Calculated properties

Q: What does PBEsol on HSE06 bands + SOC give for stishovite (silica) ([100] axis strained uniaxially by +2%)?
A: The orientation-averaged electron mobility at 300 K is 359.2 cm2/V·s, the electron mobility along the stress direction at 300 K is 345.3 cm2/V·s and the μ_n (⊥ stress, avg., 300 K) is 366.2 cm2/V·s.
Experiment gives unstrained SiO2 (amorphous, vitreous) an electron mobility of 20 cm²/(V s) (approximate value).

Q: What does r²SCAN+rVV10 give for Br3CuRb (Pm-3m)?
A: The shear modulus μ is 18 GPa and the Young's modulus is 48 GPa.

Q: What does r2SCAN give for strontium fluoroberyllate (I4_1/amd)?
A: The surface energy weighted by Wulff facet area fractions is 0.52 J m-2, the relative area of the most exposed facet family in the Wulff construction is 60 %, the flatness of the Wulff polyhedron is 1, the elongation of the equilibrium crystal habit is 1.85, the sphericity (Wulff construction) is 0.85 and the formation energy of a 5 nm nanoparticle is -3.836 eV/atom.

Q: What does PBEsol give for calcite calcium carbonate?
A: The volume is 12 Å3/atom.
Experiment gives it a volume of 12.26 Å³/atom (diffraction).

Task: estimate the PET-OMAD, quasi-harmonic to first order (on a structure that the potential relaxed and DFT didn't) result for AlLi2S4Tl (I-42m).
Answer: average linear thermal expansion coefficient at 300 K (machine-learning potential) 8.0 ×10⁻⁶ K⁻¹, mean α_L (ML potential, 300–1000 K) 9.9 ×10⁻⁶ K⁻¹, lattice thermal expansion coefficient (1/a)(da/dT) at 300 K with an ML potential 4.6 ×10⁻⁶ K⁻¹, linear thermal expansion coefficient along the b axis at 300 K from a machine-learned potential 4.6 ×10⁻⁶ K⁻¹ and axial thermal expansivity (1/c)(dc/dT) at 300 K from an ML potential 14.7 ×10⁻⁶ K⁻¹

Q: What does Stillinger-Weber (force field) give for zinc-blende cadmium sulfide (+2% biaxial strain parallel to (111), zero out-of-plane strain)?
A: The elastic strain energy is 9.196 meV per atom and the direction-averaged in-plane stress σ_ip (positive for tension) is 2.862 GPa.

Q: What does PBEsol give for cristobalite-type boron phosphate (+2% (100) biaxial strain)?
A: The effective mass of electrons is 0.58 mₑ.

Q: What does MACE-MPA-0 (machine-learned potential) give for B2 CoGa (Pm-3m)?
A: The K_0 is 178 GPa.

Q: What does PBEsol give for wurtzite beryllium sulfide (P6_3mc)?
A: The volume is 14 Å3/atom.

Q: What does PBE give for B6CeTi2 (P6/mmm)?
A: The formation enthalpy is -0.9 eV/atom.

Task: estimate the r2SCAN result for F22Pb8Zn3 (Pc).
Answer: volume 15 Å3/atom

Task: estimate the PBEsol result for indium antimonide-I.
Answer: ν_VRH 0.294, polycrystalline longitudinal sound velocity 3.506 km s⁻¹, polycrystalline shear wave velocity 1.892 km s⁻¹ and Debye temperature (elastic) 192.8 K
Experiment gives it a Poisson's ratio of 0.298 (isotropic average of measured elastic constants), a longitudinal speed of sound of 3.59 km/s (293 K), a transverse speed of sound of 1.91 km/s (293 K) and a Debye temperature of 202 K.

Task: estimate the r2SCAN result for Al3Rh (Pm-3m).
Answer: D(E) averaged from about 0.2 eV below to about 0.2 eV above E_F 0.280 states/eV per atom, G_VRH 61.10 GPa, isotropic Young's modulus in the Voigt–Reuss–Hill (VRH) scheme 161.8 GPa, elastic constant C11 225.7 GPa, elastic constant C12 116.3 GPa and elastic constant C44 65.77 GPa

Q: What does G0W0 with spin-orbit coupling give for H6IrPbRb (R3m)?
A: The computed energy gap is 3.4 eV.

Q: What does PBE give for chalcopyrite BeCN2?
A: The volume is 6 Å3/atom.

Q: What does PET-OMAD-S (machine-learned potential) give for ordered BeHg1.5Zn1.5S4 (P3m1)?
A: The wavenumber of the lowest-lying optical phonon at the Brillouin zone centre (negative if imaginary) is 19.48 cm⁻¹.